Calculated properties

rMGGAC run on PbHgBe2Te4 [P3m1, #156] finished: electronic density of states near the Fermi level (within about 0.2 eV) = 0.229 states/eV per atom
GGA-PBEsol run on MnCo2In3 [Cmmm, #65] finished: electronic density of states near the Fermi level (within about 0.2 eV) = 0.731 states/eV per atom, spin polarisation of the electronic states near the Fermi level = -44.00 %, Voigt–Reuss–Hill shear modulus = 49.33 GPa, Hill-averaged Young's modulus = 128.9 GPa, maximum local spin moment = 3.129 μ_B, VRH Poisson's ratio = 0.307
LDA run on Sr2MnO3 [Immm, #71] finished: electronic density of states near the Fermi level (within about 0.2 eV) = 0.204 states/eV per atom, spin polarisation of the electronic states near the Fermi level = -28.87 %, maximum local spin moment = 3.063 μ_B
optB86b-vdW run on YPd2Al [P63/mmc], at 9 GPa finished: electronic density of states near the Fermi level (within about 0.2 eV) = 0.533 states/eV per atom
r²SCAN run on WRu2Pt [Amm2, #38] finished: electronic density of states near the Fermi level (within about 0.2 eV) = 0.709 states/eV per atom
GGA-PBEsol run on V9Ir [C2/m] finished: electronic density of states near the Fermi level (within about 0.2 eV) = 1.155 states/eV per atom
HSE run on NiAs-type CrSe (remark: not the ground state) finished: electronic density of states near the Fermi level (within about 0.2 eV) = 0.258 states/eV per atom, spin polarisation of the electronic states near the Fermi level = 100 %, maximum local spin moment = 3.927 μ_B; vs lab value: ordered moment = 2.9 μB (powder, for Cr, in the basal plane, neutron diffraction)
GGA-PBEsol run on TiN [P-62m, #189], in the unit cell of TiO finished: electronic density of states near the Fermi level (within about 0.2 eV) = 0.802 states/eV per atom
r²SCAN run on HfIrCu [Cmcm], +1.6% biaxial strain in the (010) plane, other dimensions held finished: electronic density of states near the Fermi level (within about 0.2 eV) = 0.575 states/eV per atom, strain energy = 10.98 meV atom⁻¹, mean in-plane stress (negative in compression) = 6.589 GPa
r²SCAN run on Co3CuInBi [P3m1] finished: electronic density of states near the Fermi level (within about 0.2 eV) = 0.728 states/eV per atom, spin polarisation of the electronic states near the Fermi level = -42.29 %, maximum local spin moment = 1.137 μ_B
r²SCAN+rVV10 run on NiPt5Fe2 [I4/mmm, #139], (001) in-plane biaxial strain of -1.2% finished: electronic density of states near the Fermi level (within about 0.2 eV) = 0.650 states/eV per atom, spin polarisation of the electronic states near the Fermi level = -38.22 %, maximum local spin moment = 3.508 μ_B, strain energy = 4.190 meV atom⁻¹, mean in-plane stress (negative in compression) = -4.070 GPa
GGA-PBEsol run on ordered NdP0.5Sb0.5 [P4/mmm, #123], in the unit cell of La2PSb (remark: doubtful) finished: electronic density of states near the Fermi level (within about 0.2 eV) = 2.483 states/eV per atom
r²SCAN+SOC run on Ti2WC2 [R3m, #160] finished: electronic density of states near the Fermi level (within about 0.2 eV) = 0.221 states/eV per atom
PBEsol+D3(BJ) run on Ba3BiO [Pm-3m, #221], (111) in-plane biaxial strain of +2% finished: electronic density of states near the Fermi level (within about 0.2 eV) = 0.546 states/eV per atom
HSE run on Ta5Au(100) [Cmmm, #65], 3.4 Å thin film (remark: doubtful) finished: electronic density of states near the Fermi level (within about 0.2 eV) = 0.725 states/eV per atom
LDA run on PdPtGe(100) [I-4m2, #119], 4.0 Å thin film (remark: doubtful) finished: electronic density of states near the Fermi level (within about 0.2 eV) = 0.493 states/eV per atom
BEEF-vdW run on MoCo [P4/mmm, #123] finished: electronic density of states near the Fermi level (within about 0.2 eV) = 0.690 states/eV per atom, Fermi velocity averaged over the Fermi surface = 5.037 10⁵ m/s
r²SCAN run on Mg2IrAl3(10-10) [P63/mmc, #194], 13.6 Å thin film finished: electronic density of states near the Fermi level (within about 0.2 eV) = 0.384 states/eV per atom
HSE run on Sc2TiZn6 [P6/mmm, #191] finished: electronic density of states near the Fermi level (within about 0.2 eV) = 0.386 states/eV per atom, spin polarisation of the electronic states near the Fermi level = 7.48 %, maximum local spin moment = 1.080 μ_B
r²SCAN run on Ag3In [Pmm2, #25] (remark: doubtful: the k-mesh, or the interpolation on it, may be too coarse) finished: electronic density of states near the Fermi level (within about 0.2 eV) = 0.278 states/eV per atom
TM run on Hf3AuCu2 [P4/mmm, #123] finished: electronic density of states near the Fermi level (within about 0.2 eV) = 1.181 states/eV per atom
HSE run on MgTa4InC2 [P-6m2, #187] finished: electronic density of states near the Fermi level (within about 0.2 eV) = 0.303 states/eV per atom
r²SCAN run on Ti3Mo2 [R-3m, #166] finished: electronic density of states near the Fermi level (within about 0.2 eV) = 1.178 states/eV per atom
HSEsol run on A15 Nb3In finished: electronic density of states near the Fermi level (within about 0.2 eV) = 1.057 states/eV per atom
LDA run on Ti4CuAl5 [P4/mmm] finished: electronic density of states near the Fermi level (within about 0.2 eV) = 0.754 states/eV per atom
AM05 run on MoP2 [C2/m, #12], (001) in-plane biaxial strain of +1.5% finished: electronic density of states near the Fermi level (within about 0.2 eV) = 0.283 states/eV per atom
HISS run on Y3In4Al2 [C2/m, #12] (remark: doubtful) finished: electronic density of states near the Fermi level (within about 0.2 eV) = 0.265 states/eV per atom
HISS run on Ti4PbSiN2 [P2/m] finished: electronic density of states near the Fermi level (within about 0.2 eV) = 0.337 states/eV per atom
TASK run on AgCo4 [I4/m, #87] finished: electronic density of states near the Fermi level (within about 0.2 eV) = 0.770 states/eV per atom, spin polarisation of the electronic states near the Fermi level = -71.49 %, maximum local spin moment = 1.919 μ_B
OFR2 run on Ca5Au4Cd [P4/mmm, #123] (remark: doubtful) finished: electronic density of states near the Fermi level (within about 0.2 eV) = 0.667 states/eV per atom
GFN1-xTB (tight binding) run on PbSi3C6 [Cm, #8], at 10 GPa finished: electronic density of states near the Fermi level (within about 0.2 eV) = 0.217 states/eV per atom
WC run on Au3Ag2 [C2/m, #12], at 2 GPa finished: electronic density of states near the Fermi level (within about 0.2 eV) = 0.254 states/eV per atom